Computed values

In5N3As2 in R3m, rhombohedral was studied in DFT (PBEsol) (remark: doubtful), where its density of states within about 0.2 eV of the Fermi energy equals 0.138 states/eV per atom.
InGaZr2Te2 in P-4m2, tetragonal was studied in DFT (r2SCAN), where its heat of formation equals -0.7 eV/atom.
AgBS2 in I-42d, tetragonal was studied in DFT (r2SCAN), where its highest linear electro-optical (Pockels) coefficient equals 2.36 pm/V, its maximum n³r equals 43.4 pm/V and its maximum n³r/ε with ε along the applied field equals 4.58 pm/V.
Within DFT (r2SCAN), a film of La3In on Ge(111) is found to have a γ_int of -1.99 J m⁻².
Within r2SCAN + SOC, n-type conduction in BaCu2Se2 in I4/mmm, tetragonal (remark: The undoped crystal's own electrons and holes change the coefficient by 10 μV/K or more up to 10¹⁸ per cm³ at 600 K and up to 10¹⁹ at 900 K, and the second set's often at heavier doping and lower temperature too. Those values hang on the gap, and on giving electrons and holes the same relaxation time. r2SCAN usually makes a gap too narrow. HSE06 gives these bands a gap of 1.16 eV) is found to have a thermoelectric power at 900 K and a carrier density of 1e+18 cm⁻³ of -283 uV/K, a thermoelectric power at 900 K and a carrier density of 1e+19 cm⁻³ of -344 uV/K, a thermoelectric power at 900 K and a carrier density of 1e+20 cm⁻³ of -192 uV/K and a thermoelectric power at 900 K and a carrier density of 1e+21 cm⁻³ of -68 uV/K.
Zr2CoIr in Amm2, orthorhombic was studied in DFT (r2SCAN), where its resistivity × MFP, worst axis equals 26.9 ×10⁻¹⁶ Ω m².
NH4FeCl4 in I41/a, tetragonal was studied in r2SCAN+U+rVV10, where its hull distance equals 0.0 meV/atom and its crystal density equals 2.05 g/cm^3.
HfCuSiAs(1 0 3) surface in P4/nmm, tetragonal was studied in DFT (r2SCAN), where its work function Φ equals 4.3 eV.
Within hybrid DFT (HSE06), As 3d5/2 core-level photoemission in BeZnGe2As4 in I-4, tetragonal is found to have a binding energy relative to the valence band maximum of 40.30 eV.
La2CuPtO6 in P21/m was studied in DFT (r2SCAN), where its effective hole mass parallel to b equals 1.2 m_e and its hole effective mass along the a axis equals 1.4 m_e.
Within DFT-LDA, CoAg2Cu2 in I4/mmm, tetragonal is found to have a lowest Γ-point phonon frequency excluding acoustic modes (imaginary reported as negative) of 89.30 cm⁻¹.
Within DFT (r2SCAN), Y4Ni3Pt in Pmm2, orthorhombic is found to have a colour parameter L* of 80, an a* (CIELAB colour) of -1, a CIELAB yellow-blue coordinate b* of 3 and a C*ab of 3.
LaSc2Au3 in P4/mmm, tetragonal was studied in DFT (r2SCAN), where its magnetic moment at the La site equals 0.07 μ_B.
Within DFT (r2SCAN), BaBi2Ga2O7 in C2 (remark: signs depend on the cell's orientation) is found to have an electro-optic coefficient r63 of 0.78 pm/V and an electro-optic coefficient r61 of -0.59 pm/V.
KHgZnF6 in P-31c was studied in DFT (r2SCAN), where its potassium electric field gradient (Vzz) equals -0.38 ×10²¹ V/m², its asymmetry parameter of the electric field gradient at K equals 0.00, its K NQCC (absolute value) equals 0.559 MHz, its highest nuclear quadrupole resonance frequency of potassium equals 0.279 MHz, its zinc electric field gradient (Vzz) equals 1.26 ×10²¹ V/m² and its asymmetry parameter of the electric field gradient at Zn equals 0.00.
ScCu4Sb2 in P42/mnm, tetragonal was studied in PET-OMat-S (machine-learned potential) (remark: without LO-TO splitting), where its maximum zone-center phonon frequency (no LO-TO splitting) equals 208 cm⁻¹.
CsTlAs in C2/m was studied in r2SCAN+rVV10, where its hull distance equals 15 meV/atom, its E_coh equals 2.47 eV/atom, its crystal density equals 6.13 g/cm^3 and its spin-orbit-corrected formation energy per atom equals -0.406 eV/atom.
NbPTe3Se in P-1, triclinic was studied in r2SCAN+rVV10, where its crystal density equals 5.95 g/cm^3, its energy above the convex hull of competing phases equals 68 meV/atom, its E_coh equals 3.80 eV/atom and its electronic DOS g(EF) equals 0.22 per eV per atom.
Within DFT (PBEsol), LaNiCuGa in R3m, rhombohedral is found to have a bulk modulus of 88 GPa.
ScHfSe3 in C2/m, monoclinic was studied in DFT (r2SCAN), where its Sc-3d N(EF) per eV per Sc atom equals 0.63, its Hf-5d N(EF) per eV per Hf atom equals 0.81 and its Se-4p N(EF) per eV per Se atom equals 0.079.
Within DFT (r2SCAN), zirconium silicon sulfide in P4/nmm, tetragonal is found to have a modulus of elasticity in shear of 94.1 GPa, an E-modulus of 228 GPa, a Poisson's ratio (μ) of 0.21, a crystal density of 4.90 g/cm^3, a modulus of hydrostatic compression of 132 GPa and an elastic anisotropy (universal index) of 0.26. Experimentally, ZrSiS (P4/nmm) has a density of 4.96 g/cm³ (tetragonal, calculated from X-ray cell) and a bulk modulus of 141 GPa (tetragonal PbFCl-type, high-pressure synchrotron XRD).
Within TPSSh, TiAuIn in F-43m is found to have a calculated band-gap energy of 0.7 eV.
Within r2SCAN+rVV10, BaCr2Se4 in Pmmn is found to have a bulk modulus of 53 GPa.
The N_O defect in pyrophyllite dehydroxylate (Al2Si4O11) (2i site at (0.4, 0.18, 0.63)) was studied in r2SCAN+rVV10 with HSE06 band edges, where its ZPL energy for electron capture by the 0 charge state equals 3.89 eV, its reorganisation energy λ for electron capture by a centre of charge 0 equals 1.42 eV, its ⟨ħω⟩ (e⁻ capture, initial q = 0) equals 99 meV, its Huang–Rhys factor S (lower bound, electron capture, q = 0) equals 14.3 and its photoluminescence peak energy for radiative recombination of a conduction-band electron with the defect in charge state 0 equals 2.48 eV.
LaLu2TaO7 in Cmcm, orthorhombic was studied in hybrid DFT (HSE06), where its calculated band-gap energy equals 5.1 eV.
YPdGa in Pnma was studied in DFT (r2SCAN), where its temperature coefficient of resistivity at 300 K equals 0.35 % per K, its 77 K resistivity equals 8.7 μΩ cm, its resistivity of a 8 nm nanowire along the most favorable of the three axes at 300 K equals 49 μΩ cm, its current-weighted electron mean free path at 300 K equals 4.0 nm, its Drude momentum relaxation time at 300 K equals 7.7 fs and its electron thermal conductivity ke at 300 K (WF law) equals 17 W/m-K.
Within r2SCAN+rVV10 shifted to the HSE06 gap, SrCeAs2 in P63/mmc, hexagonal is found to have a calculated absorption onset relative to the band gap of 0.28 eV, an absorption threshold for vertical transitions at α = 10 μm⁻¹ of 1.49 eV, a direct absorption coefficient at 589 nm of 55 per μm and an ideal solar cell efficiency for a 0.5 μm thick absorber with direct absorption only of 25.6 %.
Within r2SCAN with HSE06 band edges, the C_O defect in 9R-barium metasilicate (Wyckoff 9e, x = 0.5, y = 0, z = 0) (remark: further charges may be stable) is found to have a PL FWHM (300 K, hole capture, initial charge -1) of 0.73 eV.
The Va_Si^{0} defect in Ca2Si5N8 in Cc, monoclinic (4a site (0.36, 0.21, 0.87), Si-rich conditions) was studied in DFT (r2SCAN), where its defect formation enthalpy ΔHf equals 8.2 eV.
Within DFT (r2SCAN), ScPdPtIn in F-43m, cubic is found to have a dip position in the reflection spectrum of 520 nm and a reflectance at the local minimum of the reflection spectrum of 32 %.
a film of Ag3Sb on Si(111) was studied in DFT (r2SCAN), where its γ_int equals 0.57 J m⁻².
Within hybrid DFT (HSE06), ZrAl3-type Pd3In (ε_[001] = +2%, uniaxial) is found to have a volume of 16 Å³/atom.